DFT-HSE06 predicts that AuBrF [Ibam] has a theoretical direct gap Eg^dir of 2.29 eV.

r²SCAN+rVV10 predicts that SrRu2O6 [#162] has a largest local moment of 1.40 Bohr magnetons, a magnetic polarization J of 0.00 T and an energy of the lowest non-ferromagnetic order relative to the ferromagnetic state of -209 meV per magnetic atom. Measurements on it find an ordered moment of 1.3 μB (for Ru).

DFT-PBEsol predicts that AlGaP2 [#115] (m/n superlattice, m = 1, n = 1) has a mass per unit volume of 3.246 g/cm³, a mean nearest-neighbour distance of 2.361 Å, a unit-cell edge length a of 3.859 Å, a unit-cell parameter c of 5.450 Å, a mean Al–neighbor distance (4 nearest neighbors) of 2.363 Å and a mean Ga–neighbor distance (4 nearest neighbors) of 2.361 Å.

DFT-PBEsol predicts that wurtzite GaN [P63mc] (-0.8% biaxial strain in the (11-20) plane) has a polycrystalline shear modulus in the Voigt-Reuss-Hill approximation of 107.0 GPa, a VRH Young's modulus of 272.2 GPa, an energy relative to the unstrained structure of 2.186 meV per atom, a Poisson's ratio from the Hill-averaged bulk and shear moduli of 0.272 and an isotropic aggregate VP of 7.438 km/s. In experiments on unstrained GaN (P63mc), the Poisson's ratio is 0.183 (298 K) and the longitudinal speed of sound is 7.799 km/s (single crystal, average of measured single-crystal elastic constants). In experiments on unstrained GaN (hexagonal, P63mc), the shear modulus is 121 GPa (Voigt average of measured single-crystal stiffnesses) and the Young's modulus is 305 GPa (Voigt average of measured single-crystal stiffnesses).

HSE06, on the structure from r²SCAN gives RbAu3Se2 [P-3m1] an ε∞ (HSE06) of 5.47.

r²SCAN+rVV10 predicts that NaAsS2 [#9] has a magnetization M of 0.00 μB per atom.

r²SCAN, for the best-conducting or the mean polarisation gives BaBiPo3 [#129] (remark: above a zero of ε1 at 3.69 eV that is too damped to count) an energy ħω_pl of the lowest plasma resonance (highest-conductivity or mean polarisation) of 12.45 eV.

DFT-PBEsol predicts that Pd has a unit-cell edge length a of 3.873 Å, a mass per unit volume of 12.17 g/cm³, a mean nearest-neighbour distance of 2.739 Å and a mean Pd–neighbor distance (12 nearest neighbors) of 2.739 Å. Experiment gives Pd (Fm-3m) a = 3.89 Å (fcc) and a density of 12 g/cm³ (near STP).

r²SCAN+rVV10 gives PtF4 [#43] a K0 of 51 GPa.

GFN1-xTB (tight binding) gives C [#227] (+1.6% [001] uniaxial strain, lateral dimensions fixed) a minimum optical phonon frequency ω_min at the Γ point (imaginary modes negative) of 1296 1/cm.

PBEsol on HSE06 bands with spin–orbit coupling predicts that InBN2 [P-4m2] has a 300 K electron mobility averaged over x, y and z of 704.3 cm² V⁻¹ s⁻¹, a basal-plane electron mobility at room temperature of 711.0 cm² V⁻¹ s⁻¹, a mobility of electrons parallel to the c axis at room temperature of 690.9 cm² V⁻¹ s⁻¹, a p-type carrier mobility at room temperature (orientational average) of 86.59 cm² V⁻¹ s⁻¹, a hole mobility perpendicular to the c axis at room temperature of 88.11 cm² V⁻¹ s⁻¹ and a hole mobility along the c axis at room temperature of 83.56 cm² V⁻¹ s⁻¹.

DFT-r2SCAN gives Rb2O [#62] a magnetization M of 0.00 μB per atom.

GW (G0W0 from PBEsol) gives MoSi2-type OsAl2 (biaxial ε∥ = -0.5%, (110) plane) a theoretical Eg^dir of 1.910 eV.

r²SCAN+rVV10 gives AlSCl [#62] a formation energy from the elements of -1.50 eV/atom.

MACE-MPA-0 (machine-learned potential) predicts that Si2C3 [Imma] (remark: doubtful: it relaxed to a cell whose proportions differ from the given one's by over 8%) has a mean atomic volume of 9.4 Å3/atom.

DFT-PBE gives RbTlSe2 [#140] a mean atomic volume of 33.3 Å3/atom.